Computed values

| Crystal | Symmetry | Case | Functional | Remark | Result | observed |
|---|---|---|---|---|---|---|
| CrOCl | Pmmn | - | BEEF-vdW, Reuss's bound, as under hydrostatic pressure | - | incompressibility 24 GPa | bulk modulus = 29 GPa (orthorhombic FeOCl-type layered ambient phase, single crystal, single-crystal x-ray diffraction in diamond anvil cell) |
| UOIBr2 | C2/m | - | r²SCAN+rVV10 shifted to the HSE06 gap | - | computed offset of the absorption onset above the band gap 0.08 eV; direct absorption onset at α = 10 μm⁻¹ 2.27 eV; optical absorption coefficient for vertical transitions at a wavelength of 589 nm 1.9 per μm; ideal solar conversion efficiency of a 0.5 micron thick PV cell without phonon-assisted absorption 26.3 % | - |
| NaInSnBr4 | P21/m | - | r²SCAN+rVV10 | - | Na-site V_zz 0.54 ×10²¹ V/m²; Na quadrupolar asymmetry parameter η_Q 0.53; Na NQCC (absolute value) 1.36 MHz; highest-frequency Na NQR line 0.714 MHz; In-site V_zz -10.2 ×10²¹ V/m²; In quadrupolar asymmetry parameter η_Q 0.55 | - |
| YCrTaO6 | P-31c | - | hybrid DFT (HSE06) | - | computed smallest direct gap 2.40 eV; computed band gap with SOC 2.23 eV | - |
| V2GaC | R3m | - | hybrid DFT (HSE06) | - | lowest Γ-point phonon frequency excluding acoustic modes (imaginary reported as negative) 126.6 1/cm | - |
| monoclinic ZrO2 | - | N_O–N_O | hybrid DFT (HSE06) | - | pair binding energy for N_O•• + N_O•• ⇌ (N_O–N_O)•••• (positive means attraction) 3.32 eV; pair binding energy for N_O• + N_O•• ⇌ (N_O–N_O)••• (positive means attraction) 3.69 eV; pair binding energy for N_O• + N_O• ⇌ (N_O–N_O)•• (positive means attraction) 3.35 eV; pair binding energy for N_O′ + N_O•• ⇌ (N_O–N_O)• (positive means attraction) 2.33 eV; pair binding energy for N_O′ + N_O′ ⇌ (N_O–N_O)′′ (positive means attraction) -0.21 eV | - |
| AgSb3 | R-3m | - | r²SCAN+D3(BJ) | - | density of states within about 0.2 eV of the Fermi energy 0.497 states/eV per atom; average v_F 10.05 10⁵ m/s | - |
| CaY3In4 | R-3m | - | DFT (r2SCAN) | - | Ca-site V_zz 0.63 ×10²¹ V/m²; Ca quadrupolar asymmetry parameter η_Q 0.00; Ca NQCC (absolute value) 0.623 MHz; highest-frequency Ca NQR line 0.133 MHz | - |
| V2O2F3 | P-1 | - | r²SCAN+U | - | E_above_hull 8 meV atom⁻¹; mass per unit volume 4.19 g/cm³ | - |
| C5H11N | P21/c | - | hybrid DFT (HSE06) | - | computed VBM–CBM gap 5.72 eV | - |
| BiVO(PO4) | P-1 | calculated at 600 K | r²SCAN+U | - | κ_lat (a axis) 2.6 W/mK; lattice thermal conductivity κ_l in the b direction 2.8 W/mK; lattice thermal conductivity κ_l in the c direction 2.7 W/mK | - |
| Ag5Zn | R32 | - | DFT (r2SCAN) | - | DOS(E_F) 0.27 per eV per atom | - |
| Cs3As2Cl9 | P-3m1 | - | r²SCAN+rVV10 | - | computed VBM–CBM gap 2.65 eV | - |
| amorphous Ge33Si18Ga7Se42 | - | - | r²SCAN+D3 | a learned potential made the glass | ΔE_form -0.139 eV atom⁻¹ | - |
| BiVO4 | C2 | - | DFT (r2SCAN) | signs depend on the cell's orientation | SHG coefficient d23 -8.88 pm/V; SHG coefficient d16 4.52 pm/V; SHG coefficient d22 -3.07 pm/V; SHG coefficient d14 -1.33 pm/V | - |
| Y2Ti3O9 | Pnma | Sn_Y defect | r²SCAN, against HSE06's band edges | - | depth of the donor charge transition level from the CBM 0.83 eV; acceptor ionization energy ΔE_A from the valence band edge 3.05 eV; deepest defect level measured from the nearest band edge 0.83 eV | - |